We ran HSE06 on the manganese scandium gallium sulfide MnScGaS4 [Pnma] and found that its calculated bandgap is 2.26 eV.
We ran r2SCAN+D4 on GaTe (gallium(II) telluride) [Fmm2] and found that its calculated bandgap is 0.56 eV. Experiment gives GaTe (monoclinic layered, C2/m) a band gap of 1.66 eV (photoluminescence).
We ran HSE12s on Ag3Pt intermetallic [Pm-3m] and found that its calculated bandgap is 0.00 eV.
We ran evGW0@PBEsol on AlSiP [P3m1] (-4.5% strain along [0001], no Poisson relaxation) and found that its calculated bandgap is 1.27 eV.
When BaSb2O6 [P4/mmm] (-1% biaxial strain in the (001) plane) is calculated with r²SCAN, the calculated bandgap is 0.00 eV.
When the zinc nickel aluminum oxide ZnNiAl4O8 [R3m] is calculated with HSE06, the calculated bandgap is 4.27 eV.
When CsAlO2 [Fd-3m] is calculated with HSE06, the calculated bandgap is 6.14 eV.
We ran HSE06 on the calcium lead bromide CaPb2Br6 [C2/m] and found that its calculated bandgap is 4.15 eV.
When rock-salt cadmium selenide is calculated with HSE06 (remark: doubtful), the calculated bandgap is 0.38 eV. Experiment gives CdSe (hexagonal (α)) a band gap of 1.7 eV (direct).
We ran HSE06 on Cs2RbCmF6 [Fm-3m] and found that its calculated bandgap is 5.52 eV.
We ran HSE06 on the strontium calcium fluoride SrCa2F7 [Cm] and found that its calculated bandgap is 2.85 eV.
When Sc2Se5O13 [P-1] is calculated with HSE06, the calculated bandgap is 4.50 eV.
We ran evGW0@PBEsol on K2LiAg3V2O8 [P-4] (+1% biaxial strain in the (001) plane) and found that its calculated bandgap is 3.48 eV.
We ran HSE06 on Ba3SrPa2O9 [C2] and found that its calculated bandgap is 5.19 eV.
We ran r²SCAN on SrCaTc2O8 [I-4] and found that its calculated bandgap is 0.24 eV.
When Mg2La3Sn [Cmmm] (+2.4% uniaxial strain along [010]) is calculated with HSE06, the calculated bandgap is 0.00 eV.
When In3Ga2P3As2 [Imm2] is calculated with r2SCANh, the calculated bandgap is 1.30 eV.
When 4H-gallium(II) selenide (-2% axial strain in the [11-20] direction) is calculated with evGW0@r2SCAN, the calculated bandgap is 1.95 eV. Experiment gives GaSe (P63mc) a band gap of 3.5 eV (film, 1 layer, 77 K, scanning tunnelling spectroscopy).
We ran r²SCAN on Sn2PSe [R-3m] and found that its calculated bandgap is 0.00 eV.
We ran r²SCAN on Ag8Sb5As3S16 [P1] and found that its calculated bandgap is 1.29 eV.
When the manganese iridium rhodium selenide Mn3IrRhSe8 [Cm] (at 1 GPa) is calculated with HSE06 (remark: not the ground state), the calculated bandgap is 0.00 eV.
We ran HSE06 on La5Ag4Sn intermetallic [P4/mmm] (applied [110]–[001] shear of +2.25%) and found that its calculated bandgap is 0.00 eV.
When Cd2Hg2Se3S [Pm] is calculated with HSE06, the calculated bandgap is 0.75 eV.
When ZrTiNSe [P-6m2] is calculated with LDA (VWN), the calculated bandgap is 0.00 eV.
We ran HSE06 on the palladium protactinium bromide PdPaBr6 [C2/m] and found that its calculated bandgap is 1.92 eV.
We ran HSE06 on LaTi4(PO4)6 [P1] and found that its calculated bandgap is 1.39 eV.
When TlInAs2O7 [P-1] is calculated with HSE06, the calculated bandgap is 4.72 eV.
We ran GW (G0W0@r2SCAN) on Sc2SiO5 [I41/amd] and found that its calculated bandgap is 5.79 eV.
When La2Au2Zn intermetallic [P4/mbm] is calculated with r²SCAN, the calculated bandgap is 0.00 eV.
We ran r²SCAN on the strontium copper fluoride Sr2CuF6 [Cmce] (+0.5% axial strain in the [100] direction) and found that its calculated bandgap is 2.50 eV.
When MgSi16O32 [P2/m] is calculated with HSE06, the calculated bandgap is 3.25 eV.
When Cd3Zn2Se3TeS [Cm] is calculated with HSE06, the calculated bandgap is 1.31 eV.